Computed values

We ran r2SCAN+rVV10 on gamma-In2Se3 (space group P61) and found that its shear modulus is 13.8 GPa, its modulus of elasticity is 35.5 GPa, its Poisson's coefficient ν is 0.29, its ρ_calc is 5.37 g cm⁻³, its inverse volume compressibility is 27.6 GPa and its universal anisotropy index (5G_V/G_R + K_V/K_R − 6) is 0.05. Measurements on it find a bulk modulus of 28.2 GPa (powder, synchrotron X-ray diffraction to 3 GPa). Measurements on In2Se3 (α) find a density of 5.77 g/cm³ (X-ray density).
When TmMg₂ (space group P6₃/mmc, hexagonal) is calculated with r2SCAN meta-GGA, the shear modulus is 27.4 GPa, the modulus of elasticity is 68.9 GPa, the Poisson's coefficient ν is 0.25, the ρ_calc is 4.79 g cm⁻³, the inverse volume compressibility is 46.8 GPa and the universal anisotropy index (5G_V/G_R + K_V/K_R − 6) is 0.10.
We ran r2SCAN meta-GGA on Nb₆Mo₅Ru (space group Immm, orthorhombic) and found that its shear modulus is 93.7 GPa, its modulus of elasticity is 247 GPa, its Poisson's coefficient ν is 0.32, its ρ_calc is 9.53 g cm⁻³, its inverse volume compressibility is 229 GPa and its universal anisotropy index (5G_V/G_R + K_V/K_R − 6) is 0.54.
When rock-salt YO is calculated with r2SCAN meta-GGA, the shear modulus is 90 GPa and the modulus of elasticity is 225 GPa.
When Zr₂Ga (space group P6̄2m, hexagonal) is calculated with r2SCAN meta-GGA, the shear modulus is 57.0 GPa, the modulus of elasticity is 146 GPa, the Poisson's coefficient ν is 0.28, the ρ_calc is 6.75 g cm⁻³, the inverse volume compressibility is 111 GPa and the universal anisotropy index (5G_V/G_R + K_V/K_R − 6) is 0.18.
When Ba₂BiGa₁₁O₂₀ (space group Cm, monoclinic) is calculated with r2SCAN meta-GGA, the shear modulus is 50.8 GPa, the modulus of elasticity is 130 GPa, the Poisson's coefficient ν is 0.28, the ρ_calc is 5.82 g cm⁻³, the inverse volume compressibility is 97.0 GPa and the universal anisotropy index (5G_V/G_R + K_V/K_R − 6) is 0.23.
We ran r2SCAN meta-GGA on ErFe5Al7 (space group Imm2) and found that its shear modulus is 87 GPa and its modulus of elasticity is 212 GPa.
We ran r2SCAN meta-GGA on Pd₃InAl₂ (space group P4/mmm, tetragonal) and found that its shear modulus is 52.7 GPa, its modulus of elasticity is 142 GPa, its Poisson's coefficient ν is 0.34, its ρ_calc is 8.83 g cm⁻³, its inverse volume compressibility is 152 GPa and its universal anisotropy index (5G_V/G_R + K_V/K_R − 6) is 0.61.